DFT results

Pt₄Ni₃Hf (space group I4/mmm, #139) | r²SCAN | net magnetization: 0.28 T | electron spin polarisation at εF: -58 %
CeTiF6 (space group Immm) | r²SCAN+U | net magnetization: 0.15 T
CuRh₃Ni₃ (space group P6₃/m, #176) | r²SCAN | net magnetization: 0.81 T | electron spin polarisation at εF: -73 %
CaMn₂P₄O₁₄ (space group P1, #1) | r²SCAN+U | net magnetization: 0.31 T
ZnIr₂Ni₅ (space group Fmm2, #42) | r²SCAN | net magnetization: 0.46 T | electron spin polarisation at εF: -45 %
Pd₁₁V (space group Cmmm, #65) | r²SCAN | net magnetization: 0.015 T | electron spin polarisation at εF: -25 %
Ba2Sr6Pd (space group Fm-3m) | r²SCAN | net magnetization: 0.017 T | electron spin polarisation at εF: -10 %
Cu₃Pt₁₂Fe (space group P4/mmm, #123) | r²SCAN | net magnetization: 0.24 T | electron spin polarisation at εF: -2 %
Fe₃Mn (space group P6̄m2, #187) | r²SCAN | net magnetization: 2.76 T | electron spin polarisation at εF: -64 %
ZnMgEu (space group P6̄2m, #189) | r²SCAN | net magnetization: 1.20 T | electron spin polarisation at εF: 26 %
NpMgCsTe₃ (space group Cmcm, #63) | r²SCAN+rVV10 | net magnetization: 0.20 T
ZnIrCl6 (space group C2) | r²SCAN+rVV10 | net magnetization: 0.065 T | electron spin polarisation at εF: -98 %
AlMn₅Hf₂B₂ (space group P4/mbm, #127) | r²SCAN | net magnetization: 0.86 T | electron spin polarisation at εF: -66 %
Fe₃As (space group Pm3̄m, #221) | r²SCAN | net magnetization: 1.97 T | electron spin polarisation at εF: -20 %
CoFe₂Si (space group Immm, #71) | r²SCAN | net magnetization: 1.64 T | electron spin polarisation at εF: -18 % [experiment: CoFe2Si (F-43m): saturation moment per atom 1.22 μB (polycrystal, 5 K, SQUID magnetometry at 5 T)]
ordered PuI₀.₅Cl₁.₅ (space group C2/m, #12) | r²SCAN+rVV10 | net magnetization: 0.69 T | electron spin polarisation at εF: 100 %